* CCo6Mg2 [Fm-3m, No. 225]: r2SCAN Mg local moment -0.09 μ_B, Co local moment 1.30 μ_B, C local moment -0.07 μ_B
* GeRh5Sc2Si2 [P4/mbm, No. 127]: r2SCAN perceptual lightness L* 75, a* 2, colour coordinate b* 4, chroma in the CIE L*a*b* colour space 5
* Pt3Ru [P4/mmm, No. 123]: r²SCAN+SOC mean atomic volume 14.8 Å3/atom
* P21/c Bi2O3(010) on F-43m BeSe(100): r²SCAN+rVV10 ideal work of separation (W_sep) 1.13 J/m2, shortest nearest-neighbor distance across the interface 1.49 Å, interfacial dipole -1.44 eV
* ordered ZnSiAs1.5P0.5 [C2, No. 5], Li substituting for Zn, in the growth that favours it most: r²SCAN with HSE06 band edges defect formation energy ΔHD,q (q = 0, EF = EV) 1.05 eV, defect formation energy ΔHD,q (q = -1, EF = EV) 1.08 eV
* Cl6CsInTh [P-31c, No. 163]: r²SCAN+rVV10 Th 5f orbital occupancy per atom 0.6, band center ε_5f − E_VBM of occupied Th states -2.00 eV, Cl 3p orbital occupancy per atom 5.4, band center ε_3p − E_VBM of occupied Cl states -2.25 eV
* La2InSn [P4/mmm]: HSE06 (remark: without LO-TO splitting) maximum zone-center phonon frequency (no LO-TO splitting) 131 cm^-1
* NaPrTe2 [Fd-3m, No. 227], F substituting for Te: HSE06 (remark: 4f levels left out) trap level Et − Ev (+/0) 1.60 eV, trap depth Ec − Et (+/0) 0.02 eV
* GaRu3Ti2 [P4/mmm, No. 123]: r2SCAN N(EF) 0.41 per eV per atom
* FeIn3 [P42/mnm, No. 136]: r2SCAN (remark: doubtful: a missing or small moment may come from starting with too little spin, or none) mean atomic volume 20.8 Å3/atom
* Gd2S3-type Sc2O3 [Pnma], at 300 K: r2SCAN κL 4.2 W/m-K, isotope-pure lattice thermal conductivity (LTC) 4.2 W/m-K, lattice thermal conductivity κL for 100 nm grains 3.8 W/m-K, lattice contribution to the thermal diffusivity 1.4 mm²/s, heat capacity at constant volume (Cv) 3.06 MJ/(m³ K), heat-capacity-weighted mean anharmonic linewidth relative to frequency (%) 3.5; vs experiment: Sc2O3 (Ia-3): thermal conductivity = 17 W/(m K) (polycrystal, 300 K)
* AlGe2Ni7 [I4/mmm, No. 139]: r2SCAN volume-normalised absorption cross-section of a small spherical particle in water over 400–700 nm 21 μm²/μm³, volume-normalised absorption cross-section of a small spherical particle in water over 700–1350 nm 3.9 μm²/μm³
* AuCu2La2 [P4/mbm, No. 127]: HSE03 mean density of states in a window of roughly ±0.4 eV centred on EF 0.665 states/eV per atom
* AlCuTiZn [Pmmm, No. 47]: PBEsol compression modulus 126 GPa
* N6Zn [C2, No. 5]: MS1 (remark: doubtful: it includes the strain energy of another functional's geometry) formation energy 0.53 eV atom⁻¹; vs experiment: N6Zn (phase not stated): formation enthalpy = 52 kcal/mol (298.15 K)
* Mg5Ni9P7 [P-6, No. 174]: r2SCAN worst-axis ρ0λ 63.8 ×10⁻¹⁶ Ω m²
* Mg3Pd4Ga2 [P-3m1]: r2SCAN mean atomic volume 15.4 Å3/atom
* Ta3N5 [Cmcm]: GW (G0W0@r²SCAN) calculated electronic band gap 2.19 eV
* N3UZr2 [P-3m1, No. 164], temperature: 300: Boltzmann equation in r²SCAN ⟨Γ/ω⟩ (phonon BTE, r2SCAN, 300 K) 0.43 %, wave-like tunneling fraction of the lattice thermal conductivity at room temperature from the Boltzmann transport equation with r2SCAN 0.33 %
* PbB2O4 [R3c], (01-12) surface: r2SCAN E_surf 0.26 J/m2
* AgAu6Sn8 [R-3, No. 148]: r2SCAN Au–Sn nearest-neighbor distance 2.74 Å, Ag–Au nearest-neighbor distance 3.16 Å
* TaMoN(001)/zinc telluride (100) junction: r²SCAN+rVV10 shortest nearest-neighbor distance across the interface 2.04 Å, interfacial dipole -0.924 eV
* LuTeSe2O [P4/nmm]: MACE-MPA-0 (machine-learned potential) GH 18.00 GPa, VRH Young's modulus 47.32 GPa, C11 113.5 GPa, C12 59.72 GPa, C13 24.90 GPa, C33 32.82 GPa
* Al3Mo2 [Fdd2, No. 43], on the lattice of Nb2Al3: HSE06 calculated electronic band gap 0.00 eV
* Rb2CoS2 [Ibam], at 300 K: r²SCAN+rVV10 κL 1.5 W/m-K, isotope-pure lattice thermal conductivity (LTC) 1.5 W/m-K, lattice thermal conductivity κL for 100 nm grains 1.2 W/m-K, lattice contribution to the thermal diffusivity 1.0 mm²/s, heat capacity at constant volume (Cv) 1.42 MJ/(m³ K), heat-capacity-weighted mean anharmonic linewidth relative to frequency (%) 3.0
* B2CrInO6 [R-3, No. 148]: r²SCAN+U and HSE06 low-frequency dielectric constant 8.5
* HfMnNb2 [Immm, No. 71]: r2SCAN formation energy 0.04 eV atom⁻¹
* AgBaGa [P213, No. 198]: r2SCAN perceptual lightness L* 81, a* -4, colour coordinate b* 5, chroma in the CIE L*a*b* colour space 6
* Fe59Cr9B32 glass: r2SCAN (remark: a learned potential made the glass) density d 7.01 g/cc
* ordered ZnSnSb0.5P1.5 [C2, No. 5], Cl interstitial defect: the study of a defect (r²SCAN+rVV10, against HSE06's band edges) defect formation energy at mid-gap under the most favorable growth conditions 2.89 eV, interstitial E_f at EF = Eg/2 (elemental chemical potential) 0.91 eV
* ordered Hf0.5Zr0.5O2 [Pc, No. 7], complex formed by W substituting for Hf and Mg substituting for Hf, an ordered alloy: HSE06 trap level Et − Ev (+/0) 0.83 eV, trap depth Ec − Et (+/0) 4.76 eV, trap level Et − Ev (0/-) 3.44 eV, trap depth Ec − Et (0/-) 2.14 eV, trap level Et − Ev (-/2-) 3.86 eV, trap depth Ec − Et (-/2-) 1.72 eV
* Cl6PtSr [R-3m, No. 166]: r²SCAN+rVV10 energy above the ground-state hull 68 meV per atom, cohesive energy (E_coh) 3.48 eV atom⁻¹, ρ_calc 4.09 g/cc, formation energy E_f calculated with spin–orbit coupling (SOC) -1.490 eV atom⁻¹